First-principles data

r2SCAN meta-GGA run on SbAs (R3m, #160) finished: unit-cell edge length a = 4.064 Å, unit-cell edge length c = 11.187 Å; vs observed: a = 4.066, c = 10.889 Å (single crystal, 295 K, single-crystal X-ray diffraction)
r2SCAN meta-GGA run on CoNi4Al5 (P4/mmm, #123) finished: unit-cell edge length a = 2.846 Å, unit-cell edge length c = 14.38 Å, ρ_calc = 6.113 g/cm^3, average nearest-neighbor distance = 2.470 Å
r2SCAN meta-GGA run on chalcopyrite AgGaSe2 (I-42d) finished: unit-cell edge length a = 6.015 Å, unit-cell edge length c = 11.00 Å, ρ_calc = 5.600 g/cm^3, average nearest-neighbor distance = 2.480 Å, average distance d_avg from Ag to the 4 nearest atoms = 2.652 Å; vs observed: a = 5.985, c = 10.9 Å (chalcopyrite, 298 K), density = 5.84 g/cm³ (chalcopyrite, X-ray)
r2SCAN meta-GGA run on Ba4NiAgO8 (Cmmm, #65), uniaxial [100] strain of -1% finished: unit-cell edge length a = 5.695 Å, cell parameter along the b axis = 13.04 Å, unit-cell edge length c = 5.774 Å, ρ_calc = 6.536 g/cm^3, average nearest-neighbor distance = 2.163 Å, shortest Ba–neighbor distance in the first coordination shell = 2.641 Å
DFT (PBEsol) run on CoNi7 (Fm-3m, #225) finished: unit-cell edge length a = 6.927 Å, ρ_calc = 9.390 g/cm^3, average nearest-neighbor distance = 2.449 Å
vdW-DF-cx run on Be4B (P4/nmm, #129) finished: unit-cell edge length a = 3.358 Å, unit-cell edge length c = 7.035 Å; vs observed: a = 3.365, c = 7.05 Å (tetragonal)
r2SCAN meta-GGA run on Ge3Si (P3m1) finished: unit-cell edge length a = 3.948 Å, unit-cell edge length c = 6.522 Å, ρ_calc = 4.638 g/cm^3, average nearest-neighbor distance = 2.418 Å, shortest Ge–neighbor distance in the first coordination shell = 2.412 Å, d_max from Ge to its first coordination shell = 2.467 Å
r2SCAN meta-GGA run on ordered Mg3In0.5Al0.5 (P4/mmm, #123) finished: unit-cell edge length a = 4.411 Å, unit-cell edge length c = 8.834 Å
HSE06 hybrid DFT run on ζ-Nb2O5, Nb-site Se, on 1 of 8 sublattice sites finished: unit-cell edge length a = 12.76 Å, cell parameter along the b axis = 4.946 Å, unit-cell edge length c = 5.552 Å, doped-site bond distance d_avg, averaged over the 6 nearest neighbours = 2.059 Å, change in average atomic volume = 0.894 %
r2SCAN meta-GGA run on Be2Zn3Se3Te2 (R3m), at 1 GPa finished: unit-cell edge length a = 3.986 Å, unit-cell edge length c = 48.83 Å, ρ_calc = 5.238 g/cm^3, average nearest-neighbor distance = 2.365 Å, average Be-site bond length (4 nearest neighbors) = 2.364 Å
HSE06 hybrid DFT run on SiWO5 (C2/c, #15) finished: unit-cell edge length a = 7.332 Å, cell parameter along the b axis = 7.630 Å, unit-cell edge length c = 7.318 Å, ρ_calc = 5.401 g/cm^3, average nearest-neighbor distance = 1.696 Å, lattice parameter β (conventional cell) = 118.7 deg
r2SCAN meta-GGA run on MgCd4S2Se3 (Cm), N substituting for S (next to 4 Cd), 1 in 6 finished: unit-cell edge length a = 7.217 Å, cell parameter along the b axis = 4.170 Å, unit-cell edge length c = 17.48 Å, doped-site bond distance d_avg, averaged over the 4 nearest neighbours = 2.181 Å, change in average atomic volume = -3.120 %
r2SCAN meta-GGA run on LiYbAg2Sb2 (P-3m1, #164), under biaxial strain of -3% in the (0001) plane finished: unit-cell edge length a = 4.452 Å, unit-cell edge length c = 7.515 Å, ρ_calc = 8.230 g/cm^3, average nearest-neighbor distance = 2.814 Å, shortest Li–neighbor distance in the first coordination shell = 2.737 Å, d_max from Li to its first coordination shell = 2.737 Å
HSE06 hybrid DFT run on BaTa2Se2S4 (Cm), at 2 GPa finished: unit-cell edge length a = 11.63 Å, cell parameter along the b axis = 4.676 Å, unit-cell edge length c = 9.366 Å, ρ_calc = 5.427 g/cm^3, average nearest-neighbor distance = 2.407 Å, shortest Ta–neighbor distance in the first coordination shell = 2.240 Å
DFT (PBEsol) run on Rb3CrSe4 (I-43m, #217) finished: unit-cell edge length a = 8.101 Å, ρ_calc = 3.900 g/cm^3, average nearest-neighbor distance = 2.649 Å
r2SCAN meta-GGA run on Sc2ZrIn (Pmm2) finished: unit-cell edge length a = 3.368 Å, cell parameter along the b axis = 4.354 Å, unit-cell edge length c = 6.317 Å, ρ_calc = 5.305 g/cm^3, average nearest-neighbor distance = 3.114 Å
HSE06+D3 run on IrTe6I3 (R-3c), Br substituting for I, 1 in 12 finished: unit-cell edge length a = 15.52 Å, unit-cell edge length c = 9.902 Å, doped-site bond distance d_avg, averaged over the 2 nearest neighbours = 2.904 Å, change in average atomic volume = -0.932 %
r2SCAN+D3 run on KClO4 (Pnma) finished: unit-cell edge length a = 8.708 Å, cell parameter along the b axis = 5.581 Å, unit-cell edge length c = 7.170 Å; vs observed: a = 8.82 Å (oP24, on the paper's own axes)
r2SCANh run on NiPS3 (C2/m, #12) finished: unit-cell edge length a = 5.843 Å, cell parameter along the b axis = 10.121 Å, unit-cell edge length c = 6.922 Å, β = 106.66 deg; vs observed: a = 5.811, b = 10.089, c = 6.628 Å (monoclinic layered, on the paper's own axes)
r2SCAN meta-GGA run on orthorhombic perovskite NdScO3 finished: unit-cell edge length a = 5.794 Å, cell parameter along the b axis = 8.018 Å; vs observed: a = 5.777, b = 8.007, c = 5.581 Å (diffraction, on the paper's own axes)
r2SCAN meta-GGA run on ordered SrLuCuSe1.5S1.5 (Cm, #8) finished: unit-cell edge length a = 13.27 Å, cell parameter along the b axis = 3.961 Å, unit-cell edge length c = 10.24 Å, ρ_calc = 6.079 g/cm^3, average nearest-neighbor distance = 2.533 Å, lattice parameter β (conventional cell) = 91.06 deg
r2SCAN meta-GGA run on Zr4AlAs (P4/mcc, #124) finished: unit-cell edge length a = 6.659 Å, unit-cell edge length c = 5.499 Å
r2SCAN meta-GGA run on InAl3N3P (Pm) finished: unit-cell edge length a = 5.582 Å, cell parameter along the b axis = 3.365 Å, unit-cell edge length c = 5.839 Å, ρ_calc = 4.069 g/cm^3, average nearest-neighbor distance = 1.968 Å, lattice parameter β (conventional cell) = 90.01 deg
SCAN run on Cs2ZnGe3Se8 (P212121, #19) finished: unit-cell edge length a = 7.615 Å, cell parameter along the b axis = 12.878 Å, unit-cell edge length c = 17.823 Å; vs observed: a = 7.576, b = 12.619, c = 17.654 Å (293 K, diffraction, on the paper's own axes)